DFT results

- ZnAs in Cm: r2SCAN E above hull 70 meV atom⁻¹, cohesive energy 2.32 eV atom⁻¹, electronic density of states at the Fermi level N(E_F) 0.09 per eV per atom, bare linear specific-heat coefficient γ_b 0.42 mJ/(mol K²), theoretical density 5.65 g cm⁻³
- Co3NiY6 in Pmn2_1, No. 31, double counting: fixed, bands: pbesol, kelvin: 600: PBEsol+DMFT at 600 K with a fixed double counting relative DMFT spectral weight of the magnetic ions at the poorer gap edge (taken as 0 for no gap or a gap set by a wide band) 0.00 %, electronic heat capacity coefficient by DMFT 30 mJ/(mol K²)
- tsumoite (BiTe): r2SCAN+rVV10 cohesive energy 2.75 eV atom⁻¹, electronic density of states at the Fermi level N(E_F) 0.02 per eV per atom, bare linear specific-heat coefficient γ_b 0.10 mJ/(mol K²), theoretical density 8.00 g cm⁻³, energy of formation including the spin-orbit interaction -0.169 eV atom⁻¹; vs experiment: density = 8.16 g/cm³ (tsumoite, natural mineral, directly measured), formation enthalpy = -34 kJ/mol (298 K, EMF of concentration cells)
- Rb5Au3O2 in Pbam: r2SCAN+rVV10 C_V at 50 K 150 J/(mol K), C_V at 100 K 196 J/(mol K), C_V at 200 K 226 J/(mol K), C_V at 298 K 236 J/(mol K), C_V at 600 K 246 J/(mol K), C_V at 1000 K 248 J/(mol K)